Computed values

* Ba4Ga5 [P63/mmc]: r2SCAN meta-GGA (remark: metallic, and in good metals electrons carry most of the heat) bulk modulus divided by modulus of rigidity 1.30, speed of sound (longitudinal) 3.36 km/s, shear wave velocity 2.07 km/s, average elastic wave velocity v_m 2.28 km/s, Θ_D 218 K, minimum lattice thermal conductivity κ_min 0.43 W/mK
* K2NaCuF6 [Fm-3m]: r2SCAN meta-GGA bulk modulus divided by modulus of rigidity 1.70, speed of sound (longitudinal) 5.26 km/s, shear wave velocity 3.02 km/s, average elastic wave velocity v_m 3.35 km/s, Θ_D 417 K, minimum lattice thermal conductivity κ_min 1.1 W/mK
* Fe3S [I-4]: r2SCAN meta-GGA (remark: metallic, and in good metals electrons carry most of the heat) bulk modulus divided by modulus of rigidity 3.87, speed of sound (longitudinal) 5.25 km/s, shear wave velocity 2.30 km/s, average elastic wave velocity v_m 2.60 km/s, Θ_D 335 K, minimum lattice thermal conductivity κ_min 1.0 W/mK [experiment: longitudinal speed of sound = 5.482 km/s (tetragonal, magnetic, powder, 300 K, NRIXS with equation of state), transverse speed of sound = 2.558 km/s (tetragonal, magnetic, powder, 300 K, NRIXS with equation of state), mean speed of sound = 2.88 km/s (tetragonal, magnetic, powder, 300 K, NRIXS)]
* TaVRh2 [P4/mmm]: r2SCAN meta-GGA (remark: metallic, and in good metals electrons carry most of the heat) bulk modulus divided by modulus of rigidity 2.26, speed of sound (longitudinal) 5.49 km/s, shear wave velocity 2.89 km/s, average elastic wave velocity v_m 3.24 km/s, Θ_D 393 K, minimum lattice thermal conductivity κ_min 1.0 W/mK
* Sr2CaRh2 [Immm]: r2SCAN meta-GGA (remark: metallic, and in good metals electrons carry most of the heat) bulk modulus divided by modulus of rigidity 2.17, speed of sound (longitudinal) 3.61 km/s, shear wave velocity 1.93 km/s, average elastic wave velocity v_m 2.15 km/s, Θ_D 215 K, minimum lattice thermal conductivity κ_min 0.47 W/mK
* MoO(HSO4)(SO4) [P21/c]: r²SCAN+U+rVV10 bulk modulus divided by modulus of rigidity 1.55, speed of sound (longitudinal) 4.93 km/s, shear wave velocity 2.90 km/s, average elastic wave velocity v_m 3.22 km/s, Θ_D 420 K, minimum lattice thermal conductivity κ_min 1.1 W/mK
* BaSrRh2Si2 [P4mm]: r²SCAN+rVV10 (remark: metallic, and in good metals electrons carry most of the heat) bulk modulus divided by modulus of rigidity 1.41, speed of sound (longitudinal) 3.80 km/s, shear wave velocity 2.29 km/s, average elastic wave velocity v_m 2.54 km/s, Θ_D 255 K, minimum lattice thermal conductivity κ_min 0.53 W/mK
* HfPtZn2 [Cmcm]: r2SCAN meta-GGA (remark: metallic, and in good metals electrons carry most of the heat) bulk modulus divided by modulus of rigidity 2.67, speed of sound (longitudinal) 4.08 km/s, shear wave velocity 2.04 km/s, average elastic wave velocity v_m 2.29 km/s, Θ_D 269 K, minimum lattice thermal conductivity κ_min 0.71 W/mK
* Ba3W2O9 [R-3c]: r2SCAN meta-GGA bulk modulus divided by modulus of rigidity 3.00, speed of sound (longitudinal) 3.89 km/s, shear wave velocity 1.87 km/s, average elastic wave velocity v_m 2.10 km/s, Θ_D 254 K, minimum lattice thermal conductivity κ_min 0.70 W/mK
* Ca2Rh4CuAs3 [P-4m2]: r2SCAN meta-GGA (remark: metallic, and in good metals electrons carry most of the heat) bulk modulus divided by modulus of rigidity 3.68, speed of sound (longitudinal) 4.93 km/s, shear wave velocity 2.20 km/s, average elastic wave velocity v_m 2.49 km/s, Θ_D 286 K, minimum lattice thermal conductivity κ_min 0.77 W/mK
* Tl3RhO6 [R-3]: r2SCAN meta-GGA bulk modulus divided by modulus of rigidity 2.90, speed of sound (longitudinal) 4.43 km/s, shear wave velocity 2.15 km/s, average elastic wave velocity v_m 2.42 km/s, Θ_D 300 K, minimum lattice thermal conductivity κ_min 0.84 W/mK
* CaPt2InSi [P4/nmm]: r2SCAN meta-GGA (remark: metallic, and in good metals electrons carry most of the heat) bulk modulus divided by modulus of rigidity 4.09, speed of sound (longitudinal) 3.98 km/s, shear wave velocity 1.71 km/s, average elastic wave velocity v_m 1.93 km/s, Θ_D 213 K, minimum lattice thermal conductivity κ_min 0.57 W/mK
* Zr2CoNi [P-1]: r2SCAN meta-GGA (remark: metallic, and in good metals electrons carry most of the heat) bulk modulus divided by modulus of rigidity 4.93, speed of sound (longitudinal) 4.93 km/s, shear wave velocity 1.97 km/s, average elastic wave velocity v_m 2.23 km/s, Θ_D 262 K, minimum lattice thermal conductivity κ_min 0.77 W/mK
* AuCu3-type GdSn3: r2SCAN meta-GGA (remark: metallic, and in good metals electrons carry most of the heat) bulk modulus divided by modulus of rigidity 3.09, speed of sound (longitudinal) 3.30 km/s, shear wave velocity 1.57 km/s, average elastic wave velocity v_m 1.76 km/s, Θ_D 177 K, minimum lattice thermal conductivity κ_min 0.41 W/mK
* Ca5Ag4Sn [P4/mmm]: r2SCAN meta-GGA (remark: metallic, and in good metals electrons carry most of the heat) bulk modulus divided by modulus of rigidity 2.32, speed of sound (longitudinal) 3.64 km/s, shear wave velocity 1.90 km/s, average elastic wave velocity v_m 2.13 km/s, Θ_D 215 K, minimum lattice thermal conductivity κ_min 0.48 W/mK
* Cu9Zn2Ga [P4/mmm]: r2SCAN meta-GGA (remark: metallic, and in good metals electrons carry most of the heat) bulk modulus divided by modulus of rigidity 3.25, speed of sound (longitudinal) 4.85 km/s, shear wave velocity 2.26 km/s, average elastic wave velocity v_m 2.55 km/s, Θ_D 332 K, minimum lattice thermal conductivity κ_min 1.0 W/mK